KSiH3 (potassium silanide) [P2_1/m]; DFT-PBEsol (remark: without LO-TO splitting); maximum zone-center phonon frequency (no LO-TO splitting) 1851 cm-1
BaLaAgTe2S [Cmcm], at 300 K; r2SCAN+rVV10; force from third-order IFCs as % of that from second-order IFCs at classical thermal displacements 21; Γ_4ph as a percentage of Γ_total for heat-carrying phonons 10; tunnelling contribution as a percentage of thermal conductivity 5
R-3m Bi2Te3 (0001) on a Fm-3m Rb2Te (111) substrate; r2SCAN+rVV10; work of separation per unit area 0.21 J/m²; minimum distance across the interface d_min 3.57 Å
Hf3Co6Ga2 [Im-3m]; DFT (r2SCAN); saturation magnetization 0.46 T; spin polarization at E_F -37 %
chalcopyrite silver aluminum sulfide; DFT (LDA); mean atomic volume 20.3 Å3/atom; vs lab value: volume 20.80 Å³/atom (diffraction)
ZnGeTe2 [P3m1]; rev-vdW-DF2; stiffness matrix element C13 25.26 GPa; stiffness matrix element C33 63.91 GPa; stiffness matrix element C44 20.19 GPa; ν (Hill average) 0.277
Ba2ZnO3 [C2/c], valence-band holes; HSE06+SOC; thermoelectric power (TEP) at 900 K with doping of 1e+18 per cubic centimetre 797 μV K⁻¹; thermoelectric power (TEP) at 900 K with doping of 1e+19 per cubic centimetre 598 μV K⁻¹; thermoelectric power (TEP) at 900 K with doping of 1e+20 per cubic centimetre 400 μV K⁻¹; thermoelectric power (TEP) at 900 K with doping of 1e+21 per cubic centimetre 201 μV K⁻¹
Pt2PdIn [P4/mmm]; DFT (r2SCAN); volume-normalised absorption cross-section of a small spherical particle in water over 400–700 nm 14 μm²/μm³; volume-normalised absorption cross-section of a small spherical particle in water over 700–1350 nm 4.0 μm²/μm³
MgTa5O12 [C2]; SOGGA; density of states within about 0.4 eV of the Fermi energy 0.176 states/eV per atom
BaSeO4 (barium selenate) [P2_1/c]; DFT (r2SCAN); avg. Bader vol. (Ba) 23.9 Å³; avg. Bader vol. (Se) 8.3 Å³; avg. Bader vol. (O) 16.8 Å³
NaVF3 [Pnma]; r2SCAN+U; AFM–PM transition temperature T_N 11 K; T_MF 16 K; Weiss temperature θ_W -14 K; spin-wave bandwidth 2.8 meV; highest magnon speed 1.2 km s⁻¹; slowest spin-wave velocity v_sw 0.54 km s⁻¹; vs lab value: Curie-Weiss temperature -59 K (distorted perovskite, magnetic susceptibility)
RuAl(110) on HfO2(110) (polar orthorhombic hafnia structure); r2SCAN+rVV10 (remark: this method failed a lab check: a work of adhesion's change between two substrates); interface separation energy 1.86 J/m²; work of adhesion (capped at twice the metal surface energy) 1.86 J/m²; wetting angle 108 degrees
BaInSn [P3m1]; DFT (r2SCAN); DOS at E_F 0.42 per eV per atom
Rb3BiO3 [P2_13]; DFT (r2SCAN); average second-order on-site IFC of Rb atoms 40 N/m; average second-order on-site IFC of Bi atoms 339 N/m; average second-order on-site IFC of O atoms 122 N/m
CrNiP [P-62m]; DFT (r2SCAN); Cr 3d projected DOS at the Fermi level (states/eV per Cr atom) 0.38; Ni 3d projected DOS at the Fermi level (states/eV per Ni atom) 0.17; P 3p projected DOS at the Fermi level (states/eV per P atom) 0.11
Mg3BN3 (magnesium boron nitride) [P4/mmm], biaxial ε_∥ = -1.5%, (001) plane; DFT (r2SCAN); mean atomic volume 10.4 Å3/atom; vs lab value: unstrained Mg3BN3 (P63/mmc): volume 12.46 Å³/atom (diffraction)
LaMg7Ni5 [Imm2]; DFT (r2SCAN); La 5d projected DOS at the Fermi level (states/eV per La atom) 1.12; La 4f projected DOS at the Fermi level (states/eV per La atom) 0.059; Ni 3d projected DOS at the Fermi level (states/eV per Ni atom) 0.50
monoclinic terbium oxyhydroxide; DFT (r2SCAN); mean atomic volume 11.2 Å3/atom
Y2Sn5 [Pmmn]; DFT (r2SCAN); root-mean-square displacement of Y along one axis at 298 K 0.085 Å; root-mean-square displacement of Sn along one axis at 298 K 0.098 Å
Cu3Se2 [R32]; DFT (r2SCAN); bulk modulus 74 GPa
MgAl2S4 (magnesium thioaluminate) [Pnma]; GW (G0W0@r2SCAN); theoretical electronic band gap 4.84 eV; vs lab value: optical gap 4.33 eV (at 13 K, by optical absorption, on a single crystal)
RuCu3Si3 [C2/m]; DFT (r2SCAN); E_form -0.18 eV per atom
Y4AlSe3 [Pm-3m]; DFT (r2SCAN); mean atomic volume 24.8 Å3/atom
Mg4BeSi10O25 [Cmme]; DFT (LDA) (remark: without LO-TO splitting); maximum zone-center phonon frequency (no LO-TO splitting) 1240 cm-1
Li6MgGa2 (11-20) surface [R-3m]; DFT (r2SCAN); specific surface energy 0.63 J/m²
LiV2F10·2H2O [P1]; r2SCAN+U+rVV10; saturation magnetization 0.059 T
Y3O4Br [Cmcm], nitrogen on the oxygen site, 8f site, fractional coordinates 0, 0.27, 0.09; hybrid DFT (HSE06); charge-state transition level (3+/2+) referenced to the VBM 0.84 eV; charge-state transition level (3+/2+) under the CBM 4.93 eV; charge-state transition level (0/1-) referenced to the VBM 2.30 eV; charge-state transition level (0/1-) under the CBM 3.48 eV
Ni-diopside (CaNiSi2O6); r2SCAN+U; unsigned quadrupole coupling constant (QCC) of Ni 3.42 MHz; frequency of the uppermost Ni NQR line 1.71 MHz; V_zz(Si) -4.49 ×10²¹ V/m²; η_Q(Si) 0.51
AgAl7 [Fm-3m], cadmium on the silver site, substituted fraction x = 1/4; mBEEF (remark: doubtful: it includes the strain energy of another functional's geometry); ΔE_sub 0.64 eV
amorphous In0.61Ga0.29Sn0.1O1.55; r2SCAN with HSE06's shift (remark: a learned potential made the glass); n at 633 nm 2.068
Gd on CdTe(001); DFT (r2SCAN); interface energy E_int -1.84 J/m²
ScMnGe [P-62m]; r2SCAN, by a search for non-collinear orders; net magnetic moment (non-collinear calculation) 0.00 μB per formula unit